## Tl2AgVCl6 (space group C2/m)
r2SCAN+U+rVV10 results
mean Bader basin volume (Tl): 32.9 Å³
mean Bader basin volume (Ag): 19.1 Å³
mean Bader basin volume (V): 9.1 Å³
mean Bader basin volume (Cl): 28.1 Å³

## Na2Cu2HfTe4 (space group C2/m)
r2SCAN+D3(BJ)-ATM results
formation energy: -0.74 eV/atom

## MgAu4ZnAl2 (space group R-3m)
r²SCAN results
states at the Fermi level per eV per atom of its element (Au 5d): 0.060
states at the Fermi level per eV per atom of its element (Zn 3d): 0.006
states at the Fermi level per eV per atom of its element (Al 3p): 0.32

## Mn2Pd3Pt3 (space group Pmmm)
r²SCAN results
resistivity times mean free path along worst axis: 22.0 ×10⁻¹⁶ Ω m²

## CdHg4Zn3Te8 (space group P3m1)
GGA-PBEsol results
lowest optical phonon at the zone centre (negative if imaginary): 13.56 cm⁻¹
mean lattice thermal conductivity at 300 K: 1.209 W/(m K)
lattice thermal conductivity across the c axis at 300 K: 1.348 W/(m K)
lattice thermal conductivity along the c axis at 300 K: 0.931 W/(m K)
mean lattice thermal conductivity at 300 K with a single isotope of each element: 1.224 W/(m K)

## weberite-type La3TaO7
r2SCAN + SOC results
valence spin splitting: 0.00 meV
valence spin splitting coefficient α: 0.00 eV Å
conduction spin splitting: 0.00 meV
conduction spin splitting coefficient α: 0.00 eV Å

## Ti3O3N2 (space group Cm)
r²SCAN results
remark: signs depend on the cell's orientation
piezoelectric stress coefficient (e31): 0.26 C/m²
piezoelectric stress coefficient (e32): 0.43 C/m²
piezoelectric stress coefficient (e33): 1.23 C/m²
piezoelectric stress coefficient (e35): 0.05 C/m²

## HfCoPtZn (space group F-43m)
r²SCAN results
interband ε2 (0.5 eV): 53
interband ε2 (0.75 eV): 22
interband ε2 (1 eV): 21
interband ε2 (1.25 eV): 19
interband ε2 (1.5 eV): 21
interband ε2 (2 eV): 18

## ScHfFeNi (space group P4mm)
r²SCAN results
magnetic moment: 0.00 μB/atom

## BaCu2Sb2Se6 (space group P-1)
r2SCAN+rVV10 results
elastic constant (C11): 58.4 GPa
elastic constant (C12): 4.9 GPa
elastic constant (C13): 8.4 GPa
elastic constant (C22): 36.0 GPa
elastic constant (C23): 8.9 GPa
elastic constant (C33): 37.1 GPa

## CaAl4S7 (space group Pmn21), Al on the Ca site (Al_Ca)
r2SCAN with HSE06 band edges results
emission width at 300 K (electron capture at charge +1): 0.61 eV

## LaAuSi (space group Pmmm)
r²SCAN results
calculated band gap: 0.00 eV

## Cu2PtAl (space group I-4m2)
r²SCAN results
shear modulus: 54.5 GPa
Young's modulus: 149 GPa
Poisson ratio: 0.37
density: 11.2 g/cm³
hydrostatic bulk modulus: 183 GPa
universal anisotropy index: 1.6

## (10-10)-oriented Y4Zn3Sn surface (space group R-3m), t_film = 7.3 Å
WC results
work function: 2.64 eV

## Y2CBr2 (space group R-3m), sheet, 1 layer
rVV10 results
surface electron affinity: 4.87 eV

## Li2In2SiS6 (space group Cc)
RPBE results
volume: 24.3 Å³/atom
observed: volume = 21.87 Å³/atom (296 K, diffraction)